r²SCAN run on CaAu2O4 in I4_1/a, at 600 K finished: phononic part of the thermal conductivity for heat flow along the crystallographic a axis = 5.2 W/mK, κ_lat (b axis) = 5.2 W/mK, c-axis lattice thermal conductivity = 5.8 W/mK
GGA-PBEsol run on Co2AgCu2Al5 in Cm (remark: doubtful: the average over energy may be far from the value at the Fermi level itself, and can even change the other way) finished: electronic density of states near the Fermi level (within about 0.4 eV) = 0.403 states/eV per atom
mBEEF run on CuInGa4Se8 in P-42m, As substitutional on Se (As_Se) (next to 1 Cu and 2 Ga), 1 in 16 finished: theoretical largest spacing between adjacent energy levels near the Fermi level = 0.287 eV, theoretical electronic gap between occupied and empty levels = 0.000 eV
r²SCAN with spin–orbit coupling run on PdSi3P2 in P1 (remark: The undoped crystal's own electrons and holes change the coefficient by 10 μV/K or more up to 10¹⁸ per cm³ at 300 K, up to 10¹⁹ at 600 K and up to 10²⁰ at 900 K, and the second set's often at heavier doping and lower temperature too. Those values, of which some even have their sign reversed, hang on the gap, and on giving electrons and holes the same relaxation time. r2SCAN usually makes a gap too narrow. HSE06 gives these bands a gap of 0.35 eV) finished: σ3/τ (undoped, 300 K) = 0.054 ×10¹⁸ per Ω m s, σ3/τ (undoped, 600 K) = 0.45 ×10¹⁸ per Ω m s, σ3/τ (undoped, 900 K) = 1.4 ×10¹⁸ per Ω m s
r²SCAN+U shifted to the HSE06 gap run on MgV2O4 in Pbcm finished: theoretical optical absorption onset relative to Eg = 0.11 eV, direct-transition absorption onset at α = 10 × 10⁴ cm⁻¹ = 2.88 eV, α at 589 nm (direct transitions only) = 0.00 per μm, maximum theoretical PV efficiency for a 0.5-micrometer-thick absorber (direct absorption only) = 6.9 %
r²SCAN run on CaYP7O20 in C2/c finished: mean Bader charge on calcium atoms = 1.71 e, mean Bader charge on yttrium atoms = 2.41 e, mean Bader charge on phosphorus atoms = 3.89 e, mean Bader charge on oxygen atoms = -1.57 e
GGA-PBEsol run on Ti2PtAu in P4/mmm finished: product of resistivity and electron mean free path, averaged over directions = 6.693 10⁻¹⁶ Ω m², ρ0λ within the basal plane = 6.510 10⁻¹⁶ Ω m², ρλ along the c-axis = 7.092 10⁻¹⁶ Ω m², Poisson's ratio from the Hill-averaged bulk and shear moduli = 0.326, polycrystalline longitudinal elastic wave velocity vl = 4.712 km s⁻¹, transverse sound velocity vt of the polycrystalline aggregate = 2.395 km s⁻¹
PBE+D3 run on alpha-Co in P6_3/mmc finished: cell volume per atom = 10.5 Å³/atom; vs lab value: volume 11.08 Å³/atom (diffraction)
r²SCAN+rVV10 run on Ba6As2N in P2_1/c finished: mean Bader charge on barium atoms = 0.96 e, mean Bader charge on arsenic atoms = -1.92 e, mean Bader charge on nitrogen atoms = -1.82 e
r²SCAN+rVV10 run on K2NaUTe4 in P2/m finished: energy separation to the next valence band of the same spin = 0.06 eV
r²SCAN run on B2 HfRu finished: average Hf vibrational frequency ωav = 135 cm⁻¹, average Ru vibrational frequency ωav = 182 cm⁻¹
r²SCAN with HSE06 band edges run on Dy(IO3)3 in P2_1/c, Mg substitutional on Dy (Mg_Dy) (remark: further charges may be stable; 4f levels left out) finished: acceptor ionization energy (0/-) = 1.28 eV, trap depth Ec − Et (0/-) = 3.62 eV
r²SCAN+rVV10 run on K2TbPuTe4 in P2/m finished: formation energy from the elements = -1.56 eV per atom
r²SCAN run on Cs5Ge3 in C2, (203) slab (remark: perhaps lowered by a distortion) finished: E_surf = 0.10 J m-2
SCAN run on NbAl2 in P6/mmm finished: electronic density of states near the Fermi level (within about 0.4 eV) = 0.619 states/eV per atom
r²SCAN+rVV10 run on Fm-3m Au(111) on P21 HfZrO4(102) [ferroelectric hafnia (210)] finished: shortest nearest-neighbour distance across the interface = 2.23 Å, interface dipole barrier = 0.569 eV
TASK run on spinel MnV2O4, on the lattice of ZnV2O4 finished: electronic density of states near the Fermi level (within about 0.4 eV) = 0.618 states/eV per atom, spin polarization ratio near the Fermi energy = 100 %, max. atomic spin moment ms = 4.515 μ_B; vs lab value: MnV2O4 (Fd-3m): ordered moment 4.2 μB (for Mn, roughly, at 5 K, by neutron diffraction, on a powder)
HSE run on ordered Fe2TiSi0.5Ge0.5 in P4/nmm, 2 + 2 superlattice finished: formation energy from the elements = -0.20 eV per atom
HSE run on PdNiCuSn in Pmmm finished: transverse sound velocity vt of the polycrystalline aggregate = 2.348 km s⁻¹, ΘD (elastic) = 323.6 K
r²SCAN+rVV10 run on V2Te3 in C2/m, (20-1) slab, outermost layer Te, subsurface Te and Te, from the bulk band edges finished: surface ionization potential = 5.01 eV
HSE run on LaBiTe in P4/nmm finished: theoretical E_gap with SO coupling = 0.00 eV
r²SCAN+rVV10 run on Rb3NpPu2S6 in C2/m finished: absolute local spin moment on Np including SOC = 3.48 μ_B, absolute local spin moment on Pu including SOC = 4.60 μ_B, total spin mag. moment incl. SO coupling = 13.58 μB per formula unit
r²SCAN+rVV10 run on CsAuTe in Pmma, (012) slab, outermost layer Te, subsurface Cs, from the bulk band edges finished: surface ionization potential = 4.39 eV
DD-RSH-CAM with spin-orbit coupling run on ordered Ga0.25Al0.75N in Cm finished: theoretical bandgap = 5.65 eV; vs lab value: Ga0.25Al0.75N (alloy, wurtzite, P63mc): band gap 5.25 eV (film, 300 K, deep-UV photoluminescence)
r²SCAN run on EuCuTeO6 in P-31c finished: effective mass of holes in the a–b plane = 4.1 mₑ, c-axis hole effective mass = 7.2 mₑ
r²SCAN run on VFe4AlSi2 in R3m, R3m order with 25% unlike pairs finished: electronic density of states near the Fermi level (within about 0.4 eV) = 0.390 states/eV per atom, energy difference ΔE with respect to the R-3m arrangement having 100% dissimilar-atom pairs = 100.7 meV per atom
HSE06 with spin–orbit coupling run on Ba3SrTa2O9 in P6_3/m, p-type conduction (remark: The holes are so heavy that they may hop rather than move in bands, which the calculation assumes) finished: maximum PF/τ at room temperature = 9.0 ×10¹⁰ W/(m K² s), maximum PF/τ at 600 K = 8.9 ×10¹⁰ W/(m K² s), maximum PF/τ at 900 K = 8.9 ×10¹⁰ W/(m K² s)
r²SCAN run on VPd9Sn2 in P4/mmm finished: net spin moment = 0.00 μB/atom
HSE run on YInSe2 in R3m finished: CBM effective mass = 0.46 mₑ
GGA-PBEsol run on MgAgZn2 in I4/mmm finished: wavenumber of the lowest-lying optical phonon at the Brillouin zone centre (negative if imaginary) = 117.3 cm⁻¹, basal-plane ρe-ph at room temperature = 5.755 μΩ cm, phonon resistivity ρph parallel to c at room temperature = 10.47 μΩ cm, electron-phonon coupling constant λ = 0.321, electronic MFP λe (T = 300 K) = 16.72 nm
r²SCAN run on SrPt2CuGa4 in R-3m (remark: metallic, and in good metals electrons carry most of the heat) finished: K/G = 3.44, vl = 3.48 km s⁻¹, S-wave velocity VS = 1.59 km s⁻¹, vm = 1.80 km s⁻¹, Debye temperature = 203 K, glass limit of κ_lat = 0.54 W/mK
r²SCAN run on ordered TaSi0.75Ge0.25 in C2/m finished: Ta-site bond length averaged over the 12 nearest neighbours = 2.879 Å